First-principles data

With r2SCAN+rVV10, we obtain for the yttrium tantalum telluride Y$_2$TaTe$_5$ (space group P$\bar{1}$) a max. atomic moment of 0.48 μ_B, a μ$_{0M}$ of 0.00 T and an absolute spin polarisation at the Fermi level of 0.00 %.
Calculations on SrScO (space group Cmcm) with r2SCAN meta-GGA (remark: the magnetic order is undecided) yield a max. atomic moment of 0.08 μ_B, a μ$_{0M}$ of 0.05 T and an absolute spin polarisation at the Fermi level of 24 %.
With r2SCAN meta-GGA, we obtain for cubic perovskite strontium manganese trioxide a max. atomic moment of 2.39 μ_B, a μ$_{0M}$ of 0.00 T and a min(E$_{non}$-FM) − E$_{FM}$ of -107 meV per magnetic atom. Experimentally, it has an ordered moment of 2.6 μB (cubic perovskite, for Mn).
Calculations on the manganese aluminum germanide MnAl$_3$Ge (space group Pmm2) with r2SCAN meta-GGA yield a max. atomic moment of 3.08 μ_B, a μ$_{0M}$ of 0.00 T, an absolute spin polarisation at the Fermi level of 0.00 % and a min(E$_{non}$-FM) − E$_{FM}$ of -77 meV per magnetic atom.
With r2SCAN+rVV10, we obtain for intermetallic La$_3$Tl (space group Pm$\bar{3}$m) (remark: the magnetic order is undecided) a max. atomic moment of 0.20 μ_B, a μ$_{0M}$ of 0.08 T, an absolute spin polarisation at the Fermi level of 17 % and a min(E$_{non}$-FM) − E$_{FM}$ of 3 meV per magnetic atom.
Calculations on the lutetium scandium carbide LuScC (space group R3m) with r2SCAN+D4 (remark: the magnetic order is undecided) yield a max. atomic moment of 0.03 μ_B, a μ$_{0M}$ of 0.04 T and an absolute spin polarisation at the Fermi level of 29 %.
Calculations on the strontium iron aluminum oxide Sr$_2$FeAlO$_6$ (space group P4/mmm) with r2SCANh (remark: the magnetic order is undecided) yield a max. atomic moment of 2.91 μ_B, a μ$_{0M}$ of 0.42 T and a min(E$_{non}$-FM) − E$_{FM}$ of 28 meV per magnetic atom.
With r2SCAN+U, we obtain for the ruthenium vanadium oxide Ru$_2$VO$_5$ (space group C2/c) a max. atomic moment of 1.09 μ_B, a μ$_{0M}$ of 0.14 T, an absolute spin polarisation at the Fermi level of 89 % and a min(E$_{non}$-FM) − E$_{FM}$ of 12 meV per magnetic atom.
Calculations on intermetallic Mn$_2$Co$_3$Ga (space group Cmmm) with r2SCAN meta-GGA yield a max. atomic moment of 3.30 μ_B, a μ$_{0M}$ of 0.00 T, an absolute spin polarisation at the Fermi level of 0.00 % and a min(E$_{non}$-FM) − E$_{FM}$ of -9 meV per magnetic atom.
With r2SCAN meta-GGA, we obtain for the calcium iron nitride Ca$_5$Fe$_2$N$_6$ (space group C2/c) a max. atomic moment of 1.57 μ_B, a μ$_{0M}$ of 0.00 T and a min(E$_{non}$-FM) − E$_{FM}$ of -2 meV per magnetic atom.
Calculations on Pd(HF2)F4 (space group C2/c) with r2SCAN meta-GGA (remark: the magnetic order is undecided) yield a max. atomic moment of 0.34 μ_B, a μ$_{0M}$ of 0.00 T and a min(E$_{non}$-FM) − E$_{FM}$ of -1 meV per magnetic atom.
Calculations on the manganese chromium oxide Mn$_2$CrO$_6$ (space group P4$_2$/mnm) with r2SCAN+U yield a max. atomic moment of 2.56 μ_B, a μ$_{0M}$ of 0.00 T and a min(E$_{non}$-FM) − E$_{FM}$ of -15.7 meV per magnetic atom.
With r2SCAN meta-GGA, we obtain for quaternary Heusler MnFeCoGa (remark: the magnetic order is undecided) a max. atomic moment of 3.17 μ_B, a μ$_{0M}$ of 0.00 T, an absolute spin polarisation at the Fermi level of 0.00 % and a min(E$_{non}$-FM) − E$_{FM}$ of -42 meV per magnetic atom. Measurements on MnFeCoGa (F-43m) find a saturation moment per atom of 0.8025 μB (5 K, SQUID magnetometry).
With r2SCAN+rVV10, we obtain for intermetallic Mn$_4$Rh$_3$Pt (space group I4/mmm) a max. atomic moment of 3.78 μ_B, a μ$_{0M}$ of 0.00 T, an absolute spin polarisation at the Fermi level of 0.00 % and a min(E$_{non}$-FM) − E$_{FM}$ of -9 meV per magnetic atom.
With r2SCAN meta-GGA, we obtain for the manganese iron silicide MnFe$_3$Si$_4$ (space group R3) a max. atomic moment of 2.23 μ_B, a μ$_{0M}$ of 0.68 T, an absolute spin polarisation at the Fermi level of 80 % and a min(E$_{non}$-FM) − E$_{FM}$ of 12 meV per magnetic atom.
With r2SCAN meta-GGA, we obtain for the zirconium chromium silicide Zr$_2$CrSi$_2$ (space group P4/mbm) a max. atomic moment of 2.83 μ_B, a μ$_{0M}$ of 0.00 T, an absolute spin polarisation at the Fermi level of 0.00 % and a min(E$_{non}$-FM) − E$_{FM}$ of -13 meV per magnetic atom.
With r2SCAN meta-GGA, we obtain for the tungsten iron boride W$_2$Fe$_{21}$B$_6$ (space group Fm$\bar{3}$m) a max. atomic moment of 3.11 μ_B, a μ$_{0M}$ of 1.78 T, an absolute spin polarisation at the Fermi level of 2 % and a min(E$_{non}$-FM) − E$_{FM}$ of 49 meV per magnetic atom.
Calculations on chromous fluoride (CrF$_2$) (space group P2$_1$/c) with r2SCAN meta-GGA yield a max. atomic moment of 3.10 μ_B, a μ$_{0M}$ of 1.19 T and a min(E$_{non}$-FM) − E$_{FM}$ of 1.4 meV per magnetic atom. Experiment gives it an ordered moment of 3.6 μB (monoclinic distorted rutile, for Cr, neutron powder diffraction).
With r2SCAN+U, we obtain for BiFe$_7$(PO$_4$)$_8$ (space group P1) (remark: the magnetic order is undecided) a max. atomic moment of 3.86 μ_B, a μ$_{0M}$ of 0.08 T and a min(E$_{non}$-FM) − E$_{FM}$ of -14 meV per magnetic atom.
Calculations on the copper gallium iridium oxide Cu$_8$Ga$_7$IrO$_{16}$ (space group P1) with r2SCAN meta-GGA (remark: the magnetic order is undecided) yield a max. atomic moment of 0.36 μ_B, a μ$_{0M}$ of 0.06 T and a min(E$_{non}$-FM) − E$_{FM}$ of 0.0 meV per magnetic atom.
With r2SCAN meta-GGA, we obtain for intermetallic MnNi$_3$Al$_4$ (space group R$\bar{3}$m) a max. atomic moment of 3.52 μ_B, a μ$_{0M}$ of 0.00 T, an absolute spin polarisation at the Fermi level of 0.00 % and a min(E$_{non}$-FM) − E$_{FM}$ of -17 meV per magnetic atom.
Calculations on intermetallic TiMn$_{15}$Ni$_{16}$ (space group Fm$\bar{3}$m) with r2SCAN meta-GGA yield a max. atomic moment of 3.82 μ_B, a μ$_{0M}$ of 2.13 T, an absolute spin polarisation at the Fermi level of 37 % and a min(E$_{non}$-FM) − E$_{FM}$ of 22 meV per magnetic atom.
With r2SCAN+U, we obtain for the copper magnesium nickel oxide CuMg$_2$NiO$_4$ (space group Imma) a max. atomic moment of 1.69 μ_B, a μ$_{0M}$ of 0.47 T and a min(E$_{non}$-FM) − E$_{FM}$ of 2 meV per magnetic atom.
Calculations on the copper nickel oxide Cu$_2$NiO$_3$ (space group Pmmn) with r2SCAN meta-GGA yield a max. atomic moment of 1.57 μ_B, a μ$_{0M}$ of 0.00 T and a min(E$_{non}$-FM) − E$_{FM}$ of -105 meV per magnetic atom.